| compound | symmetry | system | lab value | functional | result |
|---|---|---|---|---|---|
| MnAuZn$_2$ intermetallic | I$\bar{4}$m2, No. 119 | - | - | DFT (r2SCAN) | E above hull 33 meV per atom; cohesive energy per atom 2.59 eV/atom; total density of states (TDOS) at E$_F$ 0.36 per eV per atom; unrenormalised electronic heat capacity coefficient 3.36 mJ/(mol K²); theoretical density 10.55 g/cm³; ΔE$_f$ with SOC -0.208 eV/atom |
| VMn$_6$Al$_5$ intermetallic | Immm, No. 71 | - | - | DFT (r2SCAN) | E above hull 42 meV per atom; cohesive energy per atom 3.79 eV/atom; total density of states (TDOS) at E$_F$ 0.55 per eV per atom; unrenormalised electronic heat capacity coefficient 15.6 mJ/(mol K²); theoretical density 5.11 g/cm³ |
| HgTe | P3221 | - | HgTe (F-43m): linear thermal expansion coefficient = 4.7 10⁻⁶/K (300 K, handbook value), linear thermal expansion coefficient = 4 10⁻⁶/K, Grüneisen parameter = -1.2 (limit T to 0 K, from thermal data), heat capacity = 53.16 J/(mol K) (300 K, handbook value); HgTe (zincblende, F-43m): linear thermal expansion coefficient = 4 10⁻⁶/K (300 K) | DFT (r2SCAN) | lowest zone-center optical phonon frequency (negative if imaginary) 19.68 cm⁻¹; directionally averaged linear coefficient of thermal expansion (CTE) at 300 K 29.34 ppm/K; linear thermal expansion coefficient perpendicular to the c axis at 300 K 30.19 ppm/K; linear expansion coefficient α$_{∥c}$ at 300 K 27.65 ppm/K; Grüneisen constant γ at 300 K 0.923; C$_p$ at 300 K 50.24 J/(mol K) |
| B-type erbium monosilicate (Er2SiO5) | - | - | - | DFT (r2SCAN) | Cv (T = 50 K) 25.6 J/(mol K); Cv (T = 100 K) 63.2 J/(mol K); Cv (T = 200 K) 114.4 J/(mol K); Cv (T = 298 K) 144.0 J/(mol K); Cv (T = 600 K) 180.0 J/(mol K); Cv (T = 1000 K) 192.0 J/(mol K) |
| H2 Hf1 S1 | R3m, No. 160 | - | - | PET-OMAD-S (machine-learned potential) | lowest zone-center optical phonon frequency (negative if imaginary) 277.7 cm⁻¹; directionally averaged linear coefficient of thermal expansion (CTE) at 300 K -0.353 ppm/K; linear thermal expansion coefficient perpendicular to the c axis at 300 K 0.113 ppm/K; linear expansion coefficient α$_{∥c}$ at 300 K -1.283 ppm/K; Grüneisen constant γ at 300 K -0.067; C$_p$ at 300 K 54.08 J/(mol K) |
| P1 Rh1 Te1 | Pbca, No. 61 | - | - | DFT (r2SCAN) | vibrational contribution to the entropy at 50 K 5.1 J/(mol K); vibrational contribution to the entropy at 100 K 21.9 J/(mol K); vibrational contribution to the entropy at 200 K 55.8 J/(mol K); vibrational contribution to the entropy at 298 K 81.3 J/(mol K); vibrational contribution to the entropy at 600 K 130.5 J/(mol K); vibrational contribution to the entropy at 1000 K 168.3 J/(mol K) |
| Cr2As | P4/nmm | - | - | PBEsol+DMFT | Sommerfeld coefficient γ 17.997 mJ/(mol K²) |
| strontium calcium tin nitride Sr$_2$Ca$_5$Sn$_3$N$_2$ | Cmmm, No. 65 | - | - | DFT (r2SCAN) | E above hull 26 meV per atom; cohesive energy per atom 3.67 eV/atom; total density of states (TDOS) at E$_F$ 0.15 per eV per atom; unrenormalised electronic heat capacity coefficient 4.1 mJ/(mol K²); theoretical density 4.10 g/cm³; ΔE$_f$ with SOC -0.887 eV/atom |
| BaNiO3 | Pm-3m | - | - | PBEsol+DMFT | Sommerfeld coefficient γ 5.395 mJ/(mol K²) |
| Y$_4$Ag$_3$Zn intermetallic | Pmm2, No. 25 | - | - | DFT (r2SCAN) | E above hull 41 meV per atom; cohesive energy per atom 3.62 eV/atom; total density of states (TDOS) at E$_F$ 0.91 per eV per atom; unrenormalised electronic heat capacity coefficient 17.12 mJ/(mol K²); theoretical density 6.34 g/cm³ |
| CaLaIr$_4$Ga$_4$ intermetallic | P4/mmm, No. 123 | - | - | DFT (r2SCAN) | E above hull 8 meV per atom; cohesive energy per atom 5.32 eV/atom; total density of states (TDOS) at E$_F$ 0.53 per eV per atom; unrenormalised electronic heat capacity coefficient 12.4 mJ/(mol K²); theoretical density 11.01 g/cm³; ΔE$_f$ with SOC -0.716 eV/atom |
| CuAu-ordered GaAlN$_2$ | - | - | - | DFT (r2SCAN) | vibrational contribution to the entropy at 50 K 1.2 J/(mol K); vibrational contribution to the entropy at 100 K 8.4 J/(mol K); vibrational contribution to the entropy at 200 K 29.6 J/(mol K); vibrational contribution to the entropy at 298 K 51.6 J/(mol K); vibrational contribution to the entropy at 600 K 106.0 J/(mol K); vibrational contribution to the entropy at 1000 K 153.2 J/(mol K) |
| CuRu2O6 | P42/mnm | - | - | r2SCAN+U | E above hull 1 meV per atom; total density of states (TDOS) at E$_F$ 0.32 per eV per atom; unrenormalised electronic heat capacity coefficient 6.84 mJ/(mol K²); theoretical density 6.46 g/cm³ |
| Al4 Co1 Fe1 Ir4 Ni2 Zr4 | I$\bar{4}$2m, No. 121 | biaxially strained by +3% in the (001) plane | - | PBEsol+DMFT | Sommerfeld coefficient γ 47.39 mJ/(mol K²) |
| SrPdO3 | Cmcm | - | - | DFT (r2SCAN) | Cv (T = 50 K) 12.5 J/(mol K); Cv (T = 100 K) 37.5 J/(mol K); Cv (T = 200 K) 77.0 J/(mol K); Cv (T = 298 K) 97.5 J/(mol K); Cv (T = 600 K) 116.5 J/(mol K); Cv (T = 1000 K) 121.5 J/(mol K) |
| N1 Si3 Ta5 | P6$_3$/mcm, No. 193 | - | - | r2SCAN, harmonic, at constant volume | harmonic heat capacity C$_V$ at 298 K (r2SCAN) 193.5 J/(mol K) |